Calculations on Mg3Zn2 (space group Immm, #71) with r²SCAN yield a shear modulus of 30.2 GPa, a Young's modulus of 76.0 GPa, a Poisson ratio of 0.26, a density of 3.55 g/cm³, a hydrostatic bulk modulus of 52.1 GPa and a universal anisotropy index of 0.30. With HSE06, we obtain for a nanosheet of TiSn4S5Se5 a lattice constant a of 3.704 Å, a lattice constant b of 16.16 Å and a height between the outermost atoms of 3.202 Å. Calculations on KAg2SbS4 (space group I-42m) with r2SCAN and r2SCAN+rVV10 (remark: has imaginary modes) yield a static permittivity of 10. With r²SCAN, we obtain for RbKF2 (space group R-3m, #166) a quadrupole coupling size (K) of 1.20 MHz, a highest NQR line (K) of 0.601 MHz, a field gradient Vzz (F) of -0.026 ×10²¹ V/m² and a field gradient's asymmetry (F) of 0.00. With r2SCAN + spin-orbit coupling, we obtain for Cs4SrCd3F12 (space group Im-3m, #229) a valence spin splitting of 0.00 meV, a valence spin splitting coefficient α of 0.00 eV Å, a conduction spin splitting of 0.00 meV and a conduction spin splitting coefficient α of 0.00 eV Å. With r2SCAN+rVV10, we obtain for SrLaCu2Sb2 (space group P-3m1) a shear modulus of 41.5 GPa, a Young's modulus of 103 GPa, a Poisson ratio of 0.24, a density of 6.58 g/cm³, a hydrostatic bulk modulus of 64.5 GPa and a universal anisotropy index of 0.21. Calculations on InGaSc4N6 (space group Cm) with r²SCAN yield a lowest optical phonon at the zone centre (negative if imaginary) of 116.0 cm⁻¹, a mean electronic relative permittivity of 6.550 and a long-wavelength refractive index (mean over directions) of 2.559. Calculations on CsAg5Te3 (space group P42/mnm) with HSE06 yield a calculated least direct gap of 0.73 eV, a calculated band gap with spin-orbit coupling of 0.57 eV, a density of 6.81 g/cm³ and an energy above competing phases of -10 meV/atom. With r2SCAN+rVV10, we obtain for C4H6ClLiO6 (space group P-1) a vibrational free energy (50 K) of 182 meV/atom, a vibrational free energy (100 K) of 180 meV/atom, a vibrational free energy (200 K) of 172 meV/atom, a vibrational free energy (298 K) of 161 meV/atom, a vibrational free energy (600 K) of 104 meV/atom and a vibrational free energy (1000 K) of -12 meV/atom. Experimentally, MgSe (Fm-3m) has an electronic permittivity of 5.95 (rock-salt) and a refractive index of 2.44 (rock salt, at 589 nm). With LDA, we obtain for rock-salt MgSe (space group Fm-3m) a mean electronic relative permittivity of 6.710, a long-wavelength refractive index (mean over directions) of 2.590 and a birefringence (extraordinary less ordinary index) of 0.000. With r²SCAN, we obtain for Y2NiAlGe5 (space group Amm2, #38) a mean energy of a set of vacancies of 1.28 eV. Calculations on L12 TiPd3 (space group Pm-3m, #221) (-1% equibiaxial strain in (001)) with WC yield a density of states within about 0.2 eV of the Fermi level of 0.573 states/eV per atom, a mean Fermi velocity of 2.084 10⁵ m/s, an energy relative to the unstrained cell of 2.717 meV/atom and a mean in-plane stress, positive in tension of -2.986 GPa. Calculations on Sr2MnHfO6 (space group I4/m, #87) with harmonic phonons (r2SCAN+U, with PBEsol+U's Born charges) yield a lowest optical phonon at Γ (negative if imaginary) by r2SCAN+U of 27 cm⁻¹, a highest phonon at Γ without the LO shift by r2SCAN+U of 823 cm⁻¹, a lowest phonon among the waves that double the cell (negative if imaginary) by r2SCAN+U of 52 cm⁻¹, a most imaginary phonon (negative, or 0 if there is none) by r2SCAN+U of 0 cm⁻¹, a top of the phonon spectrum by r2SCAN+U of 829 cm⁻¹ and a mean phonon frequency by r2SCAN+U of 326 cm⁻¹. With r²SCAN, we obtain for the 121Sb Mössbauer effect in Ca2YSbO6 (space group R-3, #148) an isomer shift against InSb (Sb) of 8.45 mm/s, a quadrupole coupling (Sb) of 0.72 mm/s, a field gradient Vzz (Sb) of -1.65 ×10²¹ V/m² and a field gradient's asymmetry (Sb) of 0.00. With r2SCAN + spin-orbit coupling, we obtain for MnTaS4 (space group C2/m, #12) an orbital moments (spins along b, Ta) of -0.021 μB. Calculations on PdSeS (space group P212121) (temperature: 300) with derived from AMSET without the carriers' screening of phonons (r2SCAN's bands fitted to HSE06's, with spin-orbit coupling), and from the phonons' Boltzmann equation (r2SCAN+rVV10) yield a peak figure of merit with electrons at 900 K for the lattice scaled from 300 K of 1.01. Calculations on a configurationally random alloy of Ga0.891Al0.109As (space group F-43m, #216) with HSE06 yield a gaps to the conduction edge at other points (L) of 1.83 eV. With r2SCAN+U, we obtain for Na2SrMnV2O8 (space group P2_1/c, #14) a calculated band gap of 2.4 eV. In the lab, GaTaO4 (P2/c) shows a band gap of 4.61 eV (powder, diffuse reflectance). With HSE06, we obtain for gallium tantalate (GaTaO4) (space group Pnc2, #30) a calculated band gap of 5.1 eV. Calculations on PdInGa2 (space group Cmcm) with r²SCAN yield a mean Bader charge (Pd) of -0.90 e, a mean Bader charge (In) of 0.57 e and a mean Bader charge (Ga) of 0.16 e. With r²SCAN, we obtain for YPdZn2Al (space group Imm2, #44) an elastic Debye temperature of 252.6 K. Calculations on InLaPt2Al2 (space group P-3m1) with HSE06 yield a bulk modulus of 108 GPa. Calculations on MgAuAl2 (space group Cmcm, #63) with r²SCAN yield a quadrupole coupling size (Al) of 1.12 MHz and a highest NQR line (Al) of 0.298 MHz. With r²SCAN, we obtain for LuNi4Sn (space group F-43m) an electrons per atom (filled shells, Sn 5s) of 1.3, a band centre from the Fermi level (filled shells, Sn 5s) of -8.51 eV, an electrons per atom (filled shells, Sn 5p) of 2.9 and a band centre from the Fermi level (filled shells, Sn 5p) of -4.17 eV.